DFT results

| compound | space group | system | method | result | experiment |
|---|---|---|---|---|---|
| AlB2-type ThAl2 | - | - | r2SCAN, harmonic | high-to-low edge ratio of the lowest-lying vibrational band gap at the r2SCAN level (1 if no gap opens) 1.36; phonon zero-point energy computed with the r2SCAN functional 37.9 meV/atom; entropy of lattice vibrations at 298 K at the r2SCAN level 92.4 J/(mol K) | - |
| Y2CoCH2 | Immm | - | PET-OMat, quasi-harmonic to first order, at constant pressure (on a structure that the potential relaxed and DFT didn't) | Cp at 300 K (MLIP) 97.2 J/(mol K) | - |
| dolomite (CaMgC2O6) | - | - | DFT-PBEsol | softest optical mode frequency at q = 0 (negative if unstable) 150.8 1/cm; average linear thermal expansion coefficient at 300 K 8.977 ppm/K; Grüneisen parameter at 300 K 1.011; Cp(300 K) 157.5 J/(mol K); standard entropy at 298.15 K 157.3 J/(mol K) | linear thermal expansion coefficient = 14 10⁻⁶/K (dolomite, ordered, powder, 298 to 1000 K, high P-T synchrotron X-ray diffraction), Grüneisen parameter = 1.087 (single crystal, 298 K, thermodynamic, with Hill average bulk modulus), heat capacity = 157.5 J/(mol K) (298.15 K, evaluated compilation), standard entropy = 155.18 J/(mol K) (dolomite, 298 K) |
| PrNi4Sn2 | I4/mcm | - | r2SCAN, quasi-harmonic to first order, at constant pressure, with the electrons' part, if any | r2SCAN-calculated heat capacity Cp at 300 K 173.6 J/(mol K) | - |
| AlInN2 | Cm | - | PET-OMAD-S (machine-learned potential) | average linear thermal expansion coefficient at 300 K 3.386 ppm/K; Grüneisen parameter at 300 K 0.711; Cp(300 K) 71.08 J/(mol K); standard entropy at 298.15 K 67.56 J/(mol K) | - |
| Y3Pd4Ag4Sb4 | P-43m | - | a learned potential, quasi-harmonic to first order, at constant pressure, on a structure that the potential relaxed and DFT didn't | Cp at 300 K (MLIP) 372 J/(mol K) | - |
| NiSi2P3 | Imm2 | - | PBEsol, quasi-harmonic to first order, at constant pressure, with the electrons' part, if any | constant-pressure heat capacity at 300 K calculated with PBEsol 124.2 J/(mol K) | - |
| NaZnP | P4/nmm | - | DFT-PBEsol | standard entropy at 298.15 K 96.27 J/(mol K) | - |
| hexagonal Na3Sb | P63/mmc | - | PET-OMAD-S (machine-learned potential) | softest optical mode frequency at q = 0 (negative if unstable) 45.68 1/cm; average linear thermal expansion coefficient at 300 K 27.54 ppm/K; basal-plane linear expansion coefficient α⊥ at 300 K 35.38 ppm/K; αc at 300 K 11.87 ppm/K; Grüneisen parameter at 300 K 1.160; Cp(300 K) 99.48 J/(mol K) | - |
| B2 YZn | Pm-3m | - | PET-OMAD-S (machine-learned potential) | average linear thermal expansion coefficient at 300 K 13.26 ppm/K; Grüneisen parameter at 300 K 1.275; Cp(300 K) 49.36 J/(mol K); standard entropy at 298.15 K 84.90 J/(mol K) | - |
| Ga2NP | R3m | - | DFT-PBEsol | standard entropy at 298.15 K 91.00 J/(mol K) | - |
| HoPd2Pb | Fm-3m | - | a learned potential, quasi-harmonic to first order, at constant pressure, on a structure that the potential relaxed and DFT didn't | Cp at 300 K (MLIP) 102.8 J/(mol K) | - |
| ThRhSb | F-43m | - | r2SCAN, harmonic | entropy of lattice vibrations at 298 K at the r2SCAN level 125.7 J/(mol K); ω_min at cell-doubling q-points (r2SCAN, negative if imaginary) 72 1/cm; ω_max(Γ) (r2SCAN, no LO-TO splitting) 149 1/cm; mean phonon wavenumber at the r²SCAN level 112 1/cm; phonon zero-point energy computed with the r2SCAN functional 20.8 meV/atom; r2SCAN imaginary soft-mode frequency (most negative value, 0 if none) 0 1/cm | - |
| RbLiS | P4/nmm | - | DFT-PBEsol | softest optical mode frequency at q = 0 (negative if unstable) 74.99 1/cm; average linear thermal expansion coefficient at 300 K 27.60 ppm/K; basal-plane linear expansion coefficient α⊥ at 300 K 28.74 ppm/K; αc at 300 K 25.31 ppm/K; Grüneisen parameter at 300 K 1.347; Cp(300 K) 70.86 J/(mol K) | - |
| RhGa | P213 | - | DFT-PBEsol | softest optical mode frequency at q = 0 (negative if unstable) 111.0 1/cm; average linear thermal expansion coefficient at 300 K 9.594 ppm/K; Grüneisen parameter at 300 K 2.006; Cp(300 K) 47.82 J/(mol K); standard entropy at 298.15 K 64.26 J/(mol K) | - |
| Mg3ZnO4 | Pm-3m | - | PET-OMAD-S (machine-learned potential) | average linear thermal expansion coefficient at 300 K 12.10 ppm/K; Grüneisen parameter at 300 K 1.805; Cp(300 K) 158.72 J/(mol K); standard entropy at 298.15 K 129.92 J/(mol K) | - |
| SrCaPb | Pnma | element: Sr | a learned potential, harmonic, on a structure that the potential relaxed and DFT didn't | upper-to-lower edge frequency ratio of the lowest phonon band gap (machine-learning potential, 1 if no gap) 1.26; zero-point energy from a machine-learned potential 19.4 meV/atom; MLIP vibrational entropy S_vib at 298 K 135.9 J/(mol K); MLIP-predicted mean strontium phonon frequency 89 1/cm; single-axis rms vibrational amplitude of strontium at 298 K with a machine learning interatomic potential 0.120 angstrom | - |
| LuTeF | Pnma | - | PBEsol, harmonic | ratio of upper to lower edge frequency of the lowest phonon band gap (PBEsol, 1 if no gap) 1.27; PBEsol zero-point energy 29.8 meV/atom; PBEsol vibrational entropy S_vib at 298 K 112.8 J/(mol K) | - |
| BaNb2O3(PO4)2 | R32 | - | r2SCAN, harmonic | high-to-low edge ratio of the lowest-lying vibrational band gap at the r2SCAN level (1 if no gap opens) 1.03; phonon zero-point energy computed with the r2SCAN functional 82.4 meV/atom; entropy of lattice vibrations at 298 K at the r2SCAN level 304 J/(mol K) | - |
| Hg2Ta2O7 pyrochlore | - | - | a learned potential, harmonic, on a structure that the potential relaxed and DFT didn't | upper-to-lower edge frequency ratio of the lowest phonon band gap (machine-learning potential, 1 if no gap) 1.01; zero-point energy from a machine-learned potential 57.5 meV/atom; MLIP vibrational entropy S_vib at 298 K 286 J/(mol K) | - |
| BaAgP | P63/mmc | - | a learned potential, quasi-harmonic to first order, at constant pressure, on a structure that the potential relaxed and DFT didn't | Cp at 300 K (MLIP) 73.2 J/(mol K) | - |
| Al2SnSb2 | Pnma | temperature: 300 | PET-MAD, anharmonic (SCPH), at 300 K, on a structure that the potential relaxed and DFT didn't | equilibrium volume at 300 K (SCPH, MLIP) 30.79 Å³ per atom; SCPH vibrational entropy S_vib at 300 K (MLIP) 175.0 J/(mol K) | - |
| vanadium arsenide (VAs) | P63/mmc | - | DFT-PBEsol | softest optical mode frequency at q = 0 (negative if unstable) 189.4 1/cm; average linear thermal expansion coefficient at 300 K 9.258 ppm/K; basal-plane linear expansion coefficient α⊥ at 300 K 12.43 ppm/K; αc at 300 K 2.924 ppm/K; Grüneisen parameter at 300 K 1.592; Cp(300 K) 46.72 J/(mol K) | - |
| CuAu-ordered GaAlN2 | P-4m2 | - | DFT-PBEsol | softest optical mode frequency at q = 0 (negative if unstable) 251.6 1/cm; average linear thermal expansion coefficient at 300 K 3.371 ppm/K; Grüneisen parameter at 300 K 0.787; Cp(300 K) 66.16 J/(mol K); standard entropy at 298.15 K 53.64 J/(mol K) | - |
| matlockite-type BaIF | P4/nmm | - | PBEsol, quasi-harmonic to first order, at constant pressure, with the electrons' part, if any | constant-pressure heat capacity at 300 K calculated with PBEsol 75.0 J/(mol K) | - |
| ScInN2 | P4/mmm | - | DFT-PBEsol | average linear thermal expansion coefficient at 300 K 9.715 ppm/K; Grüneisen parameter at 300 K 2.004; Cp(300 K) 82.68 J/(mol K); standard entropy at 298.15 K 82.56 J/(mol K) | - |
| Ca3SnO | P63/mmc | temperature: 300 | PET-OMat, anharmonic (SCPH), at 300 K, on a structure that the potential relaxed and DFT didn't | equilibrium volume at 300 K (SCPH, MLIP) 23.90 Å³ per atom; SCPH vibrational entropy S_vib at 300 K (MLIP) 161.0 J/(mol K) | Ca3SnO (Pm-3m): volume = 22.59 Å³/atom (diffraction) |
| YRh2Zn3 | Pma2 | element: Y | r2SCAN, harmonic | high-to-low edge ratio of the lowest-lying vibrational band gap at the r2SCAN level (1 if no gap opens) 1; phonon zero-point energy computed with the r2SCAN functional 27.7 meV/atom; entropy of lattice vibrations at 298 K at the r2SCAN level 219.0 J/(mol K); r2SCAN Y-projected mean phonon frequency ⟨ω⟩ 109 1/cm; yttrium mean force constant ⟨F⟩ calculated with r2SCAN 74 N/m; single-axis r.m.s. atomic displacement √⟨u²⟩ of Y at T = 0 K (r2SCAN meta-GGA) 0.0468 angstrom | - |
| ScZr | Fd-3m | - | PBEsol, quasi-harmonic to first order, at constant pressure | constant-pressure heat capacity at 300 K calculated with PBEsol 50.8 J/(mol K) | - |
| C15 CuBe2 | - | - | r2SCAN, harmonic, at constant volume | constant-volume heat capacity at 298 K (r2SCAN, harmonic approximation) 54.0 J/(mol K) | - |
| chalcopyrite copper gallium selenide (CuGaSe2) | - | - | PET-OMAD-S (machine-learned potential) | softest optical mode frequency at q = 0 (negative if unstable) 60.09 1/cm; average linear thermal expansion coefficient at 300 K 8.129 ppm/K; Grüneisen parameter at 300 K 0.892; Cp(300 K) 95.24 J/(mol K); standard entropy at 298.15 K 147.56 J/(mol K) | linear thermal expansion coefficient = 13.1 10⁻⁶/K (in the basal plane, 295 K) |
| LuZrO3F | P21 | - | PET-MAD, harmonic, on a structure that the potential relaxed and DFT didn't | upper-to-lower edge frequency ratio of the lowest phonon band gap (machine-learning potential, 1 if no gap) 1; zero-point energy from a machine-learned potential 61.3 meV/atom; MLIP vibrational entropy S_vib at 298 K 122.4 J/(mol K) | - |